First-principles data

When TiTa3V2N6 in #155 is calculated with BEEF-vdW, the ΔHf is -1.1 eV/atom.
When electrons in Cs(NH3)NH2 in Pnma is calculated with r²SCAN + spin-orbit coupling, the maximum PF/τ at 300 K is 2.7 ×10¹⁰ W/(m K² s), the maximum PF/τ at 600 K is 7.4 ×10¹⁰ W/(m K² s) and the maximum PF/τ at 900 K is 14 ×10¹⁰ W/(m K² s).
When Sr7Bi16HgO48 in #162 is calculated with HSE, the ΔHf is -1.2 eV/atom.
We ran HSE on Cu2InGaTe4 in I-4 (+0.75% biaxial strain in the (110) plane) and found that its atomic volume is 29 Å³/atom.
When BeO in P42/mnm (-1% biaxial strain in the (110) plane) is calculated with r²SCAN+rVV10, the atomic volume is 7 Å³/atom. In experiments on unstrained BeO (P42/mnm), the volume is 6.97 Å³/atom (diffraction).
When Na4B2O5 in C2/c is calculated with r²SCAN, the modulus of rigidity is 28.5 GPa, the E is 73.5 GPa, the Poisson coefficient is 0.29, the density ρ is 2.61 g cm⁻³, the bulk modulus is 52.2 GPa and the Ranganathan–Ostoja-Starzewski anisotropy index is 1.1.
We ran sX-LDA on CaAuSb in P63mc (-2.4% uniaxial strain along [1-100]) and found that its computed Eg is 0.0 eV.
We ran GGA-PBEsol on LaPd4Al in #65 and found that its atomic volume is 18 Å³/atom.
When Ca3PClBr2 in #123 is calculated with r²SCAN, the atomic volume is 28 Å³/atom.
We ran r²SCAN on Y3Ir2AuZn3 in #189 and found that its average Bader volume of Y is 14.8 Å3, its average Bader volume of Ir is 27.9 Å3, its average Bader volume of Au is 25.8 Å3 and its average Bader volume of Zn is 16.3 Å3.
When Cs2Ag2TiSe4 in C222 is calculated with r²SCAN, the min. optical phonon freq. at Γ (imag. as negative) is 25.52 cm⁻¹, the mean electronic dielectric constant ε∞ is 4.921 and the n_avg (long-wavelength limit, mean over directions) is 2.218.
We ran r²SCAN on Cs2SrCeO4 in #10 and found that its atomic volume is 20 Å³/atom.
We ran r²SCAN on BaSr7Ca4 in #8 and found that its (Vxx − Vyy)/Vzz at the Ba site is 0.35.
We ran BLYP on ZrPd in #63 and found that its ΔHf is -0.7 eV/atom. When ZrPd (Cm) is measured, the formation enthalpy is -122.6 kJ/mol (high-temperature mixing calorimetry at 1400 K).
We ran SCAN on InSeBr in P3m1 and found that its computed minimum vertical band gap is 2.107 eV.
We ran r²SCAN on Ba3Zn5In2O11 in #216 and found that its ΔE_hull is 0.0 meV atom⁻¹, its cohesive energy is 4.43 eV/atom and its density ρ is 6.38 g cm⁻³.
When a H interstitial in BiSiTe3 in #148 is calculated with r²SCAN+rVV10 with HSE06 band edges, the (1+/1−) charge transition level above the VBM is 0.41 eV and the (1+/1−) charge transition level below the CBM is 0.82 eV.
When cattiite (Mg3(PO4)2·22H2O) is calculated with r²SCAN+rVV10, the ΔE_hull is 2 meV atom⁻¹, the cohesive energy is 3.92 eV/atom and the density ρ is 1.72 g cm⁻³. In experiments on it, the density is 1.64 g/cm³ (polymorph II, single crystal, measured density).
When melt-quenched amorphous (Al2O3)0.322(SiO2)0.63(La2O3)0.048 is calculated with HSE (remark: a learned potential made the glass), the computed bandgap energy with band tails included is 5.664 eV.
When P4/mmm NbIr(101) on Fm-3m CaO(100) is calculated with r²SCAN+rVV10, the shortest interfacial contact distance is 2.05 Å and the interface dipole Δ is 2.50 eV.
We ran r²SCAN on Sc2GaAl3 in Pmm2 and found that its atomic volume is 18 Å³/atom.
When FrAuCl3 in #139 is calculated with r²SCAN+rVV10, the occupation n_5d per Au atom is 9.3, the centroid of the occupied Au 5d PDOS (E_VBM = 0) is -3.28 eV, the occupation n_3p per Cl atom is 5.5 and the centroid of the occupied Cl 3p PDOS (E_VBM = 0) is -2.72 eV.
When SrNiGa2 in #63 is calculated with r²SCAN, the occupation n_3d per Ni atom is 8.9, the DOS-weighted average of E − EF over occupied Ni 3d states is -1.86 eV, the occupation n_4s per Ga atom is 1.3, the DOS-weighted average of E − EF over occupied Ga 4s states is -6.44 eV, the occupation n_4p per Ga atom is 2.5 and the DOS-weighted average of E − EF over occupied Ga 4p states is -2.79 eV.
We ran r²SCAN+rVV10 on Ga(NO2)(NO3)4 in I-4 and found that its ΔE_hull is 6 meV atom⁻¹, its cohesive energy is 3.80 eV/atom and its density ρ is 2.51 g cm⁻³.
We ran r²SCAN shifted to the HSE06 gap on RbZn4As3 in #166 and found that its refractive index extrapolated to infinite wavelength is 3.31, its high-frequency dielectric constant is 11.0, its refractive index n (λ = 589 nm) is 3.81, its zero-frequency electronic birefringence Δn(0) is 0.280, its birefringence (λ = 589 nm) is 0.103 and its photon energy at which the direct absorption coefficient reaches 1 μm⁻¹ is 1.43 eV.
When AgPd2O3 in #164 is calculated with r²SCAN shifted to the HSE06 gap, the refractive index extrapolated to infinite wavelength is 3.27, the high-frequency dielectric constant is 10.7, the refractive index n (λ = 589 nm) is 4.55, the zero-frequency electronic birefringence Δn(0) is 0.485, the birefringence (λ = 589 nm) is 1.307 and the photon energy at which the direct absorption coefficient reaches 1 μm⁻¹ is 1.40 eV.
When CaNiGeSi2 in I4mm is calculated with r²SCAN, the real dielectric function ε1(633 nm) is 4.1 and the dielectric loss factor ε″ at 633 nm wavelength is 19.
We ran r²SCAN on Zr2W4Al3C3 in #15 and found that its occupation n_4d per Zr atom is 3.0, its DOS-weighted average of E − EF over occupied Zr 4d states is -2.90 eV, its occupation n_5d per W atom is 4.9, its DOS-weighted average of E − EF over occupied W 5d states is -3.65 eV, its occupation n_3p per Al atom is 2.4 and its DOS-weighted average of E − EF over occupied Al 3p states is -3.67 eV.
When Ga2SiO5 in #2 is calculated with r²SCAN, the magnetic moment is 0.0 μB per atom.
When AuSb in #225 is calculated with r²SCAN, the imaginary part of the interband dielectric function at 0.5 eV is 31, the imaginary part of the interband dielectric function at 0.75 eV is 32, the imaginary part of the interband dielectric function at 1 eV is 26, the imaginary part of the interband dielectric function at 1.25 eV is 21, the imaginary part of the interband dielectric function at 1.5 eV is 18 and the imaginary part of the interband dielectric function at 2 eV is 17.
We ran HSE06 + spin-orbit coupling on In0.25Ga0.75N/In0.25Al0.75N on In0.3125Ga0.6875N(0001) and found that its computed energy gap of the first layer is 2.229 eV and its computed energy gap of the second layer is 3.371 eV.
When Ca4PBiS in #107 (pressure: 1 GPa) is calculated with r²SCAN, the lattice constant a is 5.065 Å, the unit-cell parameter c is 15.81 Å, the density ρ is 3.539 g cm⁻³, the mean nearest-neighbor separation is 2.747 Å and the avg. NN distance at the Ca site (2 neighbors) is 2.723 Å.